Task: estimate the r2SCAN+U result for Cs2NaCrCl6 [No. 225].
Answer: maximum local magnetic moment 2.75 μB, spontaneous magnetization 0.00 T and lowest energy among non-FM spin configurations, referenced to FM -1 meV per magnetic atom

Task: estimate the DFT-r2SCAN result for BaMnNiP2 [P4/nmm].
Answer: maximum local magnetic moment 3.65 μB, spontaneous magnetization 0.00 T, abs(P(EF)) 0.0 % and lowest energy among non-FM spin configurations, referenced to FM -513 meV per magnetic atom

Task: estimate the DFT-r2SCAN result for scandium sesquichloride [No. 182] (remark: the magnetic order is undecided).
Answer: maximum local magnetic moment 0.23 μB, spontaneous magnetization 0.00 T, abs(P(EF)) 81 % and lowest energy among non-FM spin configurations, referenced to FM 2 meV per magnetic atom

Experiment gives MnRhP (P-62m) a saturation moment per atom of 1 μB (4.2 K, magnetization).
Q: What does DFT-r2SCAN give for MnRhP [No. 189]?
A: The maximum local magnetic moment is 3.66 μB, the spontaneous magnetization is 0.00 T, the abs(P(EF)) is 0.0 % and the lowest energy among non-FM spin configurations, referenced to FM is -8 meV per magnetic atom.

Task: estimate the DFT-r2SCAN result for TiFe3N [No. 129].
Answer: maximum local magnetic moment 2.85 μB, spontaneous magnetization 0.00 T, abs(P(EF)) 0.0 % and lowest energy among non-FM spin configurations, referenced to FM -11 meV per magnetic atom

Q: What does r2SCAN+U give for Li2NiCl4 [No. 65]?
A: The maximum local magnetic moment is 1.68 μB, the spontaneous magnetization is 0.00 T and the lowest energy among non-FM spin configurations, referenced to FM is -2 meV per magnetic atom.

Q: What does r2SCAN+rVV10 give for Tl3Cu2O4Br [P4/mmm]?
A: The maximum local magnetic moment is 0.49 μB, the spontaneous magnetization is 0.00 T and the lowest energy among non-FM spin configurations, referenced to FM is -57 meV per magnetic atom.

Task: estimate the r2SCAN+U+rVV10 result for chromium(III) oxide chloride [No. 59] (remark: the magnetic order is undecided).
Answer: maximum local magnetic moment 2.46 μB, spontaneous magnetization 0.74 T and lowest energy among non-FM spin configurations, referenced to FM 0.0 meV per magnetic atom

Task: estimate the DFT-r2SCAN result for Nb4FeSi [No. 124].
Answer: maximum local magnetic moment 1.86 μB, spontaneous magnetization 0.00 T, abs(P(EF)) 0.0 % and lowest energy among non-FM spin configurations, referenced to FM -19 meV per magnetic atom

Q: What does r2SCAN+U give for Na3Co5O10 [No. 8]?
A: The maximum local magnetic moment is 1.05 μB, the spontaneous magnetization is 0.00 T and the lowest energy among non-FM spin configurations, referenced to FM is -22 meV per magnetic atom.

Task: estimate the DFT-PBE result for Mn(SO4)(OH) [C2/c].
Answer: maximum local magnetic moment 3.16 μB, spontaneous magnetization 0.00 T and lowest energy among non-FM spin configurations, referenced to FM -35 meV per magnetic atom

Q: What does DFT-r2SCAN give for UAu2Bi7 [No. 164]?
A: The maximum local magnetic moment is 2.55 μB, the spontaneous magnetization is 0.00 T, the abs(P(EF)) is 0.0 % and the lowest energy among non-FM spin configurations, referenced to FM is -6 meV per magnetic atom.

As measured, FeS (hexagonal) has an ordered moment of 4 μB (for Fe, neutron diffraction).
Q: What does DFT-HSE06 give for iron monosulfide [No. 129]?
A: The maximum local magnetic moment is 3.30 μB and the spontaneous magnetization is 0.00 T.

Q: What does DFT-r2SCAN give for EuMnO2 [No. 123]?
A: The maximum local magnetic moment is 6.58 μB and the spontaneous magnetization is 0.67 T.

Task: estimate the DFT-r2SCAN result for Ca2MnSbO6 [No. 11].
Answer: maximum local magnetic moment 3.26 μB, spontaneous magnetization 0.00 T and lowest energy among non-FM spin configurations, referenced to FM -8 meV per magnetic atom

Task: estimate the DFT-r2SCAN result for KMn4As3 [No. 123].
Answer: maximum local magnetic moment 3.96 μB, spontaneous magnetization 0.00 T and lowest energy among non-FM spin configurations, referenced to FM -388 meV per magnetic atom

Q: What does r2SCAN+U+rVV10 give for Zn2FeOCl5 [No. 38]?
A: The maximum local magnetic moment is 3.75 μB, the spontaneous magnetization is 0.00 T and the lowest energy among non-FM spin configurations, referenced to FM is -196 meV per magnetic atom.

Task: estimate the r2SCAN+U+rVV10 result for V2O3(OH) [No. 6].
Answer: maximum local magnetic moment 1.44 μB, spontaneous magnetization 0.56 T and lowest energy among non-FM spin configurations, referenced to FM 16 meV per magnetic atom

Task: estimate the DFT-r2SCAN result for FeNiSi2 [No. 146].
Answer: maximum local magnetic moment 0.40 μB, spontaneous magnetization 0.00 T, abs(P(EF)) 0.0 % and lowest energy among non-FM spin configurations, referenced to FM -1 meV per magnetic atom

Task: estimate the r2SCAN+U result for VReF6 [No. 148].
Answer: maximum local magnetic moment 2.21 μB, spontaneous magnetization 0.00 T and lowest energy among non-FM spin configurations, referenced to FM -64.8 meV per magnetic atom

Q: What does DFT-PBE give for Rb2FeCl6 [No. 139]?
A: The maximum local magnetic moment is 3.22 μB and the spontaneous magnetization is 0.18 T.

Task: estimate the r2SCAN+U result for Ni2Mn3F10 [C2/m].
Answer: maximum local magnetic moment 4.26 μB, spontaneous magnetization 0.71 T and lowest energy among non-FM spin configurations, referenced to FM -30 meV per magnetic atom

Q: What does r2SCAN+U give for RbFePtF6 [No. 216]?
A: The maximum local magnetic moment is 3.99 μB, the spontaneous magnetization is 0.25 T and the lowest energy among non-FM spin configurations, referenced to FM is 77 meV per magnetic atom.

Task: estimate the DFT-r2SCAN result for Rh2Pd4H [No. 164] (remark: the magnetic order is undecided).
Answer: maximum local magnetic moment 0.76 μB, spontaneous magnetization 0.43 T, abs(P(EF)) 27 % and lowest energy among non-FM spin configurations, referenced to FM 3.2 meV per magnetic atom